When Ba$_3$GeN (Pnma) is calculated with r2SCAN meta-GGA, the volume is 32.0 Å³ per atom.

When LiInSi (F$\bar{4}$3m) is calculated with LAK, the volume is 20.9 Å³ per atom.

We ran r2SCAN meta-GGA on RuBe$_2$ (P4/nmm) and found that its density is 6.85 g/cm³, its cohesive energy is 4.92 eV/atom and its states at Fermi level is 0.26 per eV per atom.

We ran PBEsol, from the optical spectrum on MgZr$_2$CF$_4$ (P$\bar{3}$m1) (wavelength: 1550, thickness: 10) and found that its plasma energy of the free electrons is 3.61 eV.

When Ga$_2$AlSbAs$_2$ (I$\bar{4}$m2) is calculated with DFT (PBE), the theoretical smallest direct gap is 0.171 eV.

When rock-salt sodium bromide (Fm$\bar{3}$m) (-1.5% biaxial strain parallel to (110)) is calculated with WC, the hole mass (harmonic mean over directions) is 0.994 m_e.

We ran r2SCAN+rVV10 on Sr$_2$PbSe$_3$ (Immm) and found that its density is 5.71 g/cm³, its energy above competing phases is 8 meV/atom and its cohesive energy is 4.33 eV/atom.

We ran r2SCAN meta-GGA on Mg$_2$Ni$_2$Sn (P4/mbm) and found that its density is 5.70 g/cm³, its energy above competing phases is 94 meV/atom, its cohesive energy is 3.34 eV/atom and its states at Fermi level is 0.53 per eV per atom.

We ran HSE06 hybrid DFT on Sc(CN2)F (P4/mbm) and found that its magnetic moment is 0.00 μB per atom.

We ran r2SCAN+U on Ca$_2$CoFeO$_6$ (P2$_1$/c) and found that its density is 4.55 g/cm³, its energy above competing phases is 53 meV/atom and its states at Fermi level is 0.01 per eV per atom.

When PbMg(TeO$_3$)$_2$ (P$\bar{3}$m1) is calculated with r2SCAN meta-GGA, the volume is 18.7 Å³ per atom.

When a sheet of InSe (two layers, turned 180°, Se over Se) is calculated with PBE+D3(BJ), the binding energy of the two layers is 0.185 J/m².

We ran r2SCAN+U on MnSO3·H2O (Ama2) and found that its formation energy is -1.46 eV per atom.

We ran SevenNet-0 (machine-learned potential) on LaLuAl2O6 (R32) and found that its lowest optical phonon at the zone centre (negative if imaginary) is -128.0 cm⁻¹.

We ran r2SCAN meta-GGA on C54-titanium disilicide and found that its density of states within about 0.2 eV of the Fermi level is 0.342 states/eV per atom, its Drude plasma energy (mean over directions) is 5.308 eV and its resistivity times mean free path, ρλ (mean over directions) is 12.25 10⁻¹⁶ Ω m². In experiments on TiSi2 (Fddd), the plasma energy is 4.2 eV (Drude fit to optical constants).

When AlGeS$_3$ (R$\bar{3}$) is calculated with r2SCAN meta-GGA, the electronic permittivity by r2SCAN is 6.46.

We ran r2SCAN+D3(BJ) on a free-standing 2D crystal of TaHfS₂Te₂ (P2/m) (3 layers) and found that its cleavage energy is 0.43 J/m².

When MnCoP (P$\bar{6}$2m) is calculated with DFT (PBE), the formation energy is -0.60 eV per atom.

We ran HSE06 hybrid DFT on Ra2AcSbO6 (R-3) and found that its theoretical band gap is 5.02 eV.

When Co$_3$Ni$_2$Be$_4$P (R$\bar{3}$m) is calculated with r2SCAN meta-GGA, the density is 6.72 g/cm³, the energy above competing phases is 89 meV/atom, the cohesive energy is 4.54 eV/atom and the states at Fermi level is 0.41 per eV per atom.

When La$_3$YTe$_6$ (R$\bar{3}$c) is calculated with r2SCAN+rVV10, the density is 6.33 g/cm³, the energy above competing phases is 64 meV/atom and the cohesive energy is 4.98 eV/atom.

We ran r2SCAN meta-GGA on Li$_7$Co$_2$O$_7$ (P$\bar{3}$1m) (remark: the magnetic order is undecided) and found that its largest atomic moment is 0.35 μB, its magnetisation is 0.08 T, its size of the spin polarisation at Fermi level is 100 % and its lead of parallel spins over the best other order is 0.0 meV per magnetic atom.

We ran PBEsol+DMFT at 600 K, paramagnetic on CoSbOF$_3$ (C2/m) (double counting: following, kelvin: 600) and found that its gap of the paramagnet by DMFT is 4.5 eV, its paramagnet's largest lasting local moment along one axis by DMFT is 2.9 μB and its largest instantaneous local moment along one axis by DMFT is 2.95 μB.

When KNaLi2(SO4)2 (P-3m1) is calculated with r2SCAN+rVV10, the magnetic moment is 0.00 μB per atom.